| crystal | symmetry | case | theory | remark | result | observed |
|---|---|---|---|---|---|---|
| InSbS3 | Pnma | tin atom occupying an antimony lattice site, in the growth limit that most favours this defect | r²SCAN+rVV10 with HSE06 band edges | further charges may be stable | formation energy with the Fermi level at midgap 0.42 eV | - |
| Li4Mn3SnO8 | C2/m | - | r²SCAN+U shifted to the HSE06 gap | - | static refractive index n(0) 1.99; ε_inf 3.98; n at 589 nm 2.08; optical birefringence (λ → ∞) 0.154; birefringence at 589 nm 0.180; E_onset (direct absorption, α = 1/μm) 2.33 eV | - |
| ZrFe4Al8 | C2/m | neutral antisite zirconium on the aluminum sublattice (14-fold site), simulation box of 26 atoms | DFT (PBEsol) | doubtful: it relaxed to a cell whose proportions differ from the given one's by over 8% | electronic DOS in a window of about ±0.4 eV centered on the Fermi energy 0.573 states/eV per atom; near-EF spin polarization -16.26 %; cell spin magnetic moment 8.927 μB; maximum spin magnetic moment on a single atom 1.317 μB | - |
| BaCo(SeO4)2 | R-3 | - | r²SCAN+U and HSE06 | - | highest polar LO phonon frequency 902 cm-1 | - |
| cubic double perovskite strontium magnesium tungstate | - | (100) facet, terminated by MgWO4 over Sr2O2, from the bulk band edges | DFT (r2SCAN) | - | surface electron affinity (EA) 2.9 eV | - |
| Al0.5625Ga0.4375N/In0.1875Al0.8125N interface (substrate: Mg0.125Zn0.875O(0001)) | - | - | HSE06 with spin–orbit coupling | - | electron barrier from Al0.5625Ga0.4375N into In0.1875Al0.8125N -0.280 eV; calculated band gap Eg of Al0.5625Ga0.4375N 3.95 eV | - |
| Pd8BBi2 | C2/m | - | DFT (r2SCAN) | - | number of electrons in occupied 4d states per Pd atom 9.3; centroid of the occupied Pd 4d PDOS (EF = 0) -2.78 eV; number of electrons in occupied 2p states per B atom 2.3; centroid of the occupied B 2p PDOS (EF = 0) -4.92 eV; number of electrons in occupied 6s states per Bi atom 1.7; centroid of the occupied Bi 6s PDOS (EF = 0) -11.21 eV | - |
| Ag3UCl8 | C222 | - | r²SCAN+U | - | magnetization M 0.0 Bohr magnetons per atom | - |
| NiFe2V3(PO4)6 | P1 | - | r²SCAN+U | - | second-order elastic constant C45 -11.6 GPa; second-order elastic constant C46 -1.4 GPa; second-order elastic constant C56 5.3 GPa | - |
| NdSeF | P4/nmm | - | DFT (r2SCAN) | - | cv at 298 K 0.289 J/(g K) | - |
| Li2RuH6 | Immm | - | hybrid DFT (HSE06) | - | calculated bandgap energy 2.2 eV | - |
| Ni2RhZn | Cmmm | - | r²SCAN with spin–orbit coupling | - | spin-only saturation magnetization μ₀M_s 0.24 T | - |
| Na4Ba2SrAs4 | Immm | - | r²SCAN+rVV10 | - | electron effective mass me* along the b direction 0.21 m₀; me*[100] 1.0 m₀; effective mass of electrons along the crystallographic c axis 10 m₀ | - |
| MoRuRhIr | Pmmm | - | DFT (r2SCAN) | - | Vzz(Mo) 1.07 ×10²¹ V/m²; magnitude of the Mo quadrupole coupling constant 0.568 MHz; highest-frequency Mo NQR line 0.160 MHz; Vzz(Ru) -2.20 ×10²¹ V/m²; η of the EFG at Ru 0.67 | - |
| Cs2AmS3 | C2/m | - | r²SCAN+rVV10 | - | Am-projected spin moment magnitude from a calculation with spin-orbit coupling 5.30 μB; S-projected spin moment magnitude from a calculation with spin-orbit coupling 0.21 μB | - |
| CaMgPt | P-62m | - | DFT (r2SCAN) | - | ρλ along the worst axis 22.0 ×10⁻¹⁶ Ω m² | - |
| Al(TeO3)F | P2_1/c | - | DFT (r2SCAN) | - | ΔHf -2.3 eV/atom | - |
| Cu2ZnSiS4 | Pmn21 | Si vacancy, in the growth that favours it most | r²SCAN with HSE06 band edges | further charges may be stable | E_form at the VBM (q = +2) 2.97 eV; E_form at the VBM (q = -2) 5.38 eV; E_form at the VBM (q = -3) 7.35 eV; E_form at the VBM (q = -4) 9.88 eV | - |
| rock-salt ZnO | Fm-3m | - | r²SCAN+rVV10 | - | V/N 10 A^3/atom | ZnO (P63mc): volume = 11.80 Å³/atom (diffraction) |
| Zr2NiAs | P21/m | - | DFT (r2SCAN) | - | bulk modulus K 151 GPa | - |
| C12H13N5O2 | P-1 | - | r²SCAN+rVV10 | - | mean Bader atomic volume of carbon 8.7 Å³; mean Bader atomic volume of hydrogen 5.8 Å³; mean Bader atomic volume of oxygen 15.0 Å³; mean Bader atomic volume of nitrogen 14.6 Å³ | - |
| Sc2Mo4Zn3C3 | C2/c | - | DFT (r2SCAN) | - | ρλ along the worst axis 41.9 ×10⁻¹⁶ Ω m² | - |
| KBC4N4 | I4_1/a | - | DFT (r2SCAN) | - | V/N 17 A^3/atom | - |
| Ba3Sn11 | Immm | - | DFT (r2SCAN) | - | 450 nm reflectance 64 %; 550 nm reflectance 65 %; 633 nm reflectance 65 %; 650 nm reflectance 65 % | - |
| Ca6PtSb2 | P-62m | - | r²SCAN+rVV10 | - | total spin magnetic moment with spin-orbit coupling 0.59 μB per formula unit | - |
| NiTa2Br12 | P-1 | - | rVV10 | - | magnetization M 0.1 Bohr magnetons per atom | - |
| non-crystalline Ti-Te-O (cation ratio Ti:Te = 84:16) | - | - | r²SCAN+rVV10 | a learned potential made the glass | Cahill-Pohl lower limit to the thermal conductivity at 300 K 1.1 W/(m K); Cahill–Pohl κ_min in the high-temperature limit 1.2 W/(m K); longitudinal acoustic velocity 5.62 km/s; transverse elastic wave velocity 3.06 km/s | - |
| chalcopyrite zinc silicon phosphide | I-42d | - | DFT (r2SCAN) | - | longitudinal piezoelectric e constant maximised over direction 0.05 C m⁻²; maximum longitudinal piezoelectric coefficient d33* 0.3 pC/N; highest shear-mode piezoelectric charge coefficient 1.3 pC/N; hydrostatic piezoelectric strain coefficient (magnitude) 0.0 pC/N; longitudinal g_max 3.2 mV m/N; maximum thickness-mode electromechanical coupling coefficient k_t² 0.0 % | - |
| Ti2Fe2IrPtGa2 | P-4m2 | - | DFT (r2SCAN) | metallic, and in good metals electrons carry most of the heat | bulk-to-shear modulus ratio 2.15; longitudinal speed of sound 5.12 km/s; shear sound velocity 2.74 km/s; Debye-averaged speed of sound 3.06 km/s; Debye temperature 381 K; amorphous limit of the lattice thermal conductivity 1.0 W/(m K) | - |
| K2BaAm2O7 | I4/mmm | - | DFT (r2SCAN) | - | average electron effective mass 4.20 m₀ | - |
| Rb2U(PO4)2 | P-3 | - | r²SCAN+U | - | ΔHf -2.8 eV/atom | - |
| Mg3HfNi4 | P4/mmm | (110) facet, 8.7 Å thin film | hybrid DFT (HSE06) | - | calculated bandgap energy 0.0 eV | - |